[DFT-r2SCAN] SnIrTe [P21/c], 119Sn Mössbauer spectrum: isomer shift against CaSnO3 or SnO2 (Sn) = 2.02 mm/s, quadrupole splitting (Sn) = 2.58 mm/s, field gradient Vzz (Sn) = -30.7 ×10²¹ V/m², field gradient's asymmetry (Sn) = 0.28
[HSE06 + SOC] Ca2PtSnO6 [P21/c, no. 14], conduction electrons: highest power factor over relaxation time (300 K) = 13 ×10¹⁰ W/(m K² s), highest power factor over relaxation time (600 K) = 35 ×10¹⁰ W/(m K² s), highest power factor over relaxation time (900 K) = 56 ×10¹⁰ W/(m K² s)
[DFT-r2SCAN] BeCdSn2As4 [I-4, no. 82]: formation energy = -0.20 eV/atom
[DFT-r2SCAN] TiNi2P2 [I4/mmm, no. 139]: formation energy = -0.74 eV/atom
[DFT-r2SCAN] BaCu2(AsO4)2 [P-1, no. 2]: volume = 14.8 Å³/atom; vs experiment: BaCu2(AsO4)2 (P21/c): volume 13.88 Å³/atom (diffraction)
[r2SCAN+rVV10] Rb2IrBr2Cl4 [I4/mmm, no. 139]: quadrupole coupling size (Br) = 310 MHz, highest NQR line (Br) = 155 MHz, field gradient Vzz (Cl) = 20.4 ×10²¹ V/m², field gradient's asymmetry (Cl) = 0.12, quadrupole coupling size (Cl) = 40.2 MHz, highest NQR line (Cl) = 20.2 MHz
[DFT-r2SCAN] KCuNpS3 [Cmcm], (010) surface, ending in K over 2 S: moment within spheres of topmost atoms (Np) = 2.95 μB
[DFT-r2SCAN] Ag8AuF6 [P-3]: volume = 15.5 Å³/atom
[CHGNet 0.3.0 (machine-learned potential)] ordered Sn2.5Si0.5C2 [Cm, no. 8], P = 8 GPa: volume = 16.5 Å³/atom
[DFT-r2SCAN] YAu4Sn2 [R-3m, no. 166]: absorption of a small sphere in water (400 to 700 nm) = 26 μm²/μm³, absorption of a small sphere in water (700 to 1350 nm) = 3.0 μm²/μm³
[DFT-r2SCAN] TaRh6Zn5 [Cmmm]: field gradient Vzz (Ta) = -1.19 ×10²¹ V/m², field gradient's asymmetry (Ta) = 0.13, quadrupole coupling size (Ta) = 91.4 MHz, highest NQR line (Ta) = 19.5 MHz
[GW (G₀W₀@PBEsol)] CuSbS2 [Pnma], at 3 GPa: calculated smallest direct gap = 1.446 eV, median energy of the optical transitions = 3.692 eV; vs experiment: CuSbS2 (Pnma) at ambient pressure: smallest direct gap 1.6 eV (300 K, optical absorption)
[DFT-r2SCAN] Ag3ScCl6 [R-3, no. 148]: energy above hull = 14 meV/atom, cohesive energy = 3.39 eV/atom, density = 4.08 g/cm³
[DFT-r2SCAN] Y3Rh [Pnma, no. 62]: magnetisation = 0.057 T, spin polarisation at Fermi level = -5 %
[r2SCAN+U] Bi2ScCrO6 [P21/c, no. 14]: elastic constant (C46) = 1.5 GPa
[r2SCAN+rVV10] CsLiSnTe2 [C2/m]: field gradient Vzz (Cs) = -6.85 ×10²¹ V/m², field gradient's asymmetry (Cs) = 0.35, quadrupole coupling size (Cs) = 0.568 MHz, highest NQR line (Cs) = 0.120 MHz, field gradient Vzz (Li) = -0.031 ×10²¹ V/m², field gradient's asymmetry (Li) = 0.77
[r2SCAN+rVV10 shifted to the HSE06 gap] Cd4MnSe5 [I-4]: calculated onset above band gap = 0.02 eV, onset of direct absorption at 10 per μm = 3.06 eV, direct absorption at 589 nm = 4.3 per μm, efficiency of an ideal solar cell 0.5 μm thick by direct absorption = 25.6 %
[DFT-r2SCAN] Mg4RuIrGe2 [P-6m2, no. 187]: electron phonon coupling lambda = 0.58, three lowest branches share of lambda = 43 %, superconducting temperature = 1.9 K, superconducting temperature anisotropic = 3.4 K, superconducting temperature by McMillan's formula = 2.1 K, superconducting temperature by Allen and Dynes formula = 2.2 K
[DFT-r2SCAN] Ca2AgGe2 [P4/mbm]: colour CIELAB (L*) = 74, colour CIELAB (a*) = 1, colour CIELAB (b*) = 6, colour CIELAB (C*) = 6
[r2SCAN+rVV10] In3SbTe2 (IST) [I4/mmm, no. 139]: field gradient Vzz (Sb) = 6.33 ×10²¹ V/m², field gradient's asymmetry (Sb) = 0.00, quadrupole coupling size (Sb) = 83.1 MHz, highest NQR line (Sb) = 24.9 MHz, field gradient Vzz (Te) = -3.39 ×10²¹ V/m², field gradient's asymmetry (Te) = 0.00
[r2SCAN+rVV10] MgNi2SbO6 [R3, no. 146] (remark: the crystal is unstable): energy given off on taking up solid Mg = 5.74 eV per Mg atom
[DFT-HSE06] IrPtSi2 [Pmc21, no. 26], (3+3) SL: formation energy = -0.88 eV/atom
[HSE06 + SOC] interface of In0.25Al0.3125Ga0.4375P with In0.4375Ga0.5625As grown on GaAs(001): electron barrier from the first layer into the second = -0.493 eV, hole barrier from the first layer into the second = -0.706 eV, calculated first layer's gap = 1.984 eV, calculated second layer's gap = 0.784 eV
[r2SCAN + SOC] Sr3AlHO4 [I4/mcm, no. 140], holes: Seebeck coefficient at 600 K (doping 1e+18 per cm³) = 781 μV/K, Seebeck coefficient at 600 K (doping 1e+19 per cm³) = 583 μV/K, Seebeck coefficient at 600 K (doping 1e+20 per cm³) = 385 μV/K, Seebeck coefficient at 600 K (doping 1e+21 per cm³) = 191 μV/K
[DFT-HSE06] HfZr2C3 [P3m1, no. 156], -0.8% isotropic strain within the (0001) plane: lowest optical phonon at the zone centre (negative if imaginary) = 72.02 cm⁻¹
[DFT-r2SCAN] Y2NbRh3 [R-3m]: bulk modulus = 148 GPa
[MACE-MPA-0 (machine-learned potential)] Mg3Y3Au2Ga [P-62m, no. 189]: shear modulus (Hill average) = 26.22 GPa, Young's modulus (Hill average) = 69.39 GPa, elastic constant C11 = 92.39 GPa, elastic constant C12 = 41.83 GPa, elastic constant C13 = 59.38 GPa, elastic constant C33 = 83.09 GPa
[PET-OMat-S (machine-learned potential)] Mn2Sb3 [R-3c, no. 167]: volume = 21.0 Å³/atom
[r2SCAN with HSE06's shift] amorphous Ta62Mg38 oxide (remark: a learned potential made the glass): calculated Tauc gap = 4.956 eV, refractive index at 633 nm = 1.962
[DFT-HSE06] GaSb (gallium antimonide) [P42/mnm, no. 136] (remark: doubtful: it includes the strain energy of another functional's geometry): energy relative to the zinc blende structure = 77.97 meV/atom
[r2SCAN+rVV10] Fd-3m Ca2Nb2O7(110) on R-3c LaAlO3(11-20): work of separation = 0.846 J/m², shortest distance across = 1.89 Å, interface dipole = -0.598 eV
[DFT-r2SCAN] CuMg2InS4 [I-42m, no. 121]: rms displacement along one axis at 0 K (Cu) = 0.056 Å, rms displacement along one axis at 0 K (Mg) = 0.059 Å, rms displacement along one axis at 0 K (In) = 0.041 Å, rms displacement along one axis at 0 K (S) = 0.053 Å